Si3Ge2Sn in I-4m2, (100) surface, 4.0 Å film, hydrogen-capped by HSE06 -> calculated band-gap energy 2.01 eV
tetragonal InAlP2 in P-4m2 by PBE0@PBE -> calculated band-gap energy 2.90 eV; vs experimental value: In0.5Al0.5P (zincblende random alloy, F-43m): smallest direct gap = 2.6 eV (film, low-temperature optical absorption)
hexagonal NbW3S4Se4 in P-6m2, -3% (0001) biaxial strain, out-of-plane dimension fixed by r²SCAN+D3(BJ) -> calculated band-gap energy 0.00 eV
LaZn3Al in I4mm by GAM -> calculated band-gap energy 0.00 eV
Rh2NiAl4 in R-3m, -3% biaxial strain in the (0001) plane by PBEsol -> calculated band-gap energy 0.00 eV
trigonal Li3Lu2ScS6 in P-31m by Hartree-Fock -> calculated band-gap energy 9.29 eV
tetragonal Zr4Hf3TiGe4 in I-42m by r²SCAN+SOC -> calculated band-gap energy 0.00 eV
cubic Zn4OS3 in P-43m by HSE06 -> calculated band-gap energy 2.29 eV
monoclinic Mg2HgTe3 in Cc by GW (G0W0 from r²SCAN) -> calculated band-gap energy 2.51 eV
orthorhombic Ag2TaSbO6 in Imm2 by HSE06 -> calculated band-gap energy 2.23 eV
Ti3Ni2Ga in P4/mmm, on the lattice of Sc3Ni2Ga by HISS -> calculated band-gap energy 0.00 eV
orthorhombic Y7RhS5 in Cmcm by HSE06 -> calculated band-gap energy 0.00 eV
monoclinic Si5C in P2/m by r²SCAN -> calculated band-gap energy 0.00 eV
orthorhombic AlSiP3 in Pnma by r²SCANh -> calculated band-gap energy 0.96 eV
tetragonal Rb2WBr2Cl4 in I4/mmm by HSE06 -> calculated band-gap energy 1.37 eV
tetragonal Th11Os14Ta4B2O20 in I4/mmm by r²SCAN -> calculated band-gap energy 0.00 eV